Computed values

When AsPV6 (space group #210) (double counting: fixed, bands: pbesol, kelvin: 600) is calculated with PBEsol+DMFT at 600 K with a fixed double counting, paramagnetic, the paramagnet's gap by DMFT is 0.0 eV, the mass enhancement by DMFT is 1.20, the electronic heat capacity coefficient γ by DMFT, per formula unit is 10.4 mJ/(mol K²), the paramagnet's largest lasting local moment along one axis by DMFT is 0.10 μB and the largest instantaneous local moment along one axis by DMFT is 1.84 μB.
When KCrSe2 (space group R3m) is calculated with DFT-r2SCAN, the energy above hull is 7 meV/atom, the cohesive energy is 3.47 eV/atom and the density is 4.38 g/cm³.
We ran DFT-r2SCAN on intermetallic Fe3Pt (space group #63) and found that its states at the Fermi level per eV per atom of its element (Fe 3d) is 0.57 and its states at the Fermi level per eV per atom of its element (Pt 5d) is 0.33.
We ran DFT-r2SCAN on the palladium indium germanide Pd5In2Ge (space group #55) and found that its electrons per atom (filled shells, Ge 4s) is 1.4, its band centre from the Fermi level (filled shells, Ge 4s) is -9.51 eV, its electrons per atom (filled shells, Ge 4p) is 2.7 and its band centre from the Fermi level (filled shells, Ge 4p) is -4.28 eV.
We ran r²SCAN with spin–orbit coupling on negative charge carriers (e⁻) in strontium gallium oxide SrGa4O7 (space group #31) and found that its Seebeck coefficient at 300 K (doping 1e+18 per cm³) is -361 μV/K, its Seebeck coefficient at 300 K (doping 1e+19 per cm³) is -175 μV/K and its Seebeck coefficient at 300 K (doping 1e+20 per cm³) is -51 μV/K.
We ran DFT-r2SCAN on LaHfNi2Al4 (space group Amm2) and found that its interband ε2 (3 eV) is 16 and its interband ε2 (5 eV) is 9.6.
When N on O's site in SrAl2Sb2O7 (space group R32) (site 18f at -0.0 0.61 0.07) is calculated with r²SCAN with HSE06 band edges, the emission width at 300 K (electron capture at charge 0) is 0.62 eV.
When the hafnium nitride Hf3N4 (space group #62) is calculated with MACE-MPA-0 (machine-learned potential), the volume is 12.1 Å³/atom. When Hf3N4 (I-43d) is measured, the volume is 10.75 Å³/atom (diffraction).